cubic ScCo4Ag (F-43m, no. 216) was studied in r2SCAN, where its formation energy equals -0.07 eV/atom.
In experiments on Ti3Cu4 (I4/mmm), the formation enthalpy is -68 kJ/mol (calorimetry). Within PBEsol, tetragonal Ti3Cu4 (I4/mmm, no. 139) is found to have a formation energy of -0.15 eV/atom.
orthorhombic In3AsS2 (Immm, no. 71) was studied in LDA (remark: doubtful: it includes the strain energy of another functional's geometry), where its formation energy equals -0.43 eV/atom.
Within r2SCAN, trigonal Ga2AlP3 (P3m1, no. 156) is found to have a formation energy of -0.60 eV/atom.